Simulation summary

formula & space group & observed & method & result \\
\hline
rhombohedral Ti₂NbB₆ & #166 & - & DFT-PBE & formation energy -0.95 eV per atom \\
LuAgMgCl6 & P312 & - & r2SCAN+rVV10 & net spin moment 0.00 μB per atom \\
cubic Br & #225 & - & r2SCAN+D3 & formation energy 0.68 eV per atom \\
trigonal CaBePCl & #164 & - & r2SCAN+rVV10 & theoretical smallest direct gap 2.79 eV \\
zinc blende ZnS & #216 & volume 19.78 Å³/atom (diffraction) & DFT (LDA) & mean atomic volume 18.7 Å3/atom \\
Zr2CS & R-3m & - & DFT-PBEsol & square-wire resistivity ρ (w = 8 nm, T = 300 K) 36.1 μΩ cm \\
rock salt KH & - & - & DFT-PBEsol & average electron effective mass 0.50 m₀ \\
orthorhombic LaCuSiS₄ & #40 & - & DFT (r2SCAN) & volumetric mass density 3.96 g cm⁻³; signed distance to the hull of all other phases (positive above) 17 meV atom⁻¹; cohesive energy per atom 4.81 eV per atom \\
NaRa2IO6 & P63/mmc & - & DFT (r2SCAN) & net spin moment 0.00 μB per atom \\
LuCuS2 & P3m1 & - & HSE06 with spin-orbit coupling & theoretical band gap 2.40 eV \\
cubic BN & #216 & Poisson's ratio 0.15 (cubic), Knoop hardness 4700 kgf/mm² (cubic, 298 K), longitudinal speed of sound 16365 m/s (cubic, polycrystal, sintered single-phase compact), transverse speed of sound 11200 m/s, or 11.2 km/s (zinc blende, orientational average, inelastic X-ray scattering), Debye temperature 1700 K (zincblende) & DFT-PBEsol & Poisson's ratio (Voigt–Reuss–Hill average) 0.123; Vickers hardness (empirical model) 58.62 GPa; vL (polycrystal) 16.04 km s⁻¹; transverse elastic wave velocity in the polycrystal 10.51 km s⁻¹; elastic-constant Debye temperature TD 1901 K \\
trigonal Li₂TcF₆ & #162 & - & DFT (r2SCAN) & mean atomic volume 10.4 Å3/atom \\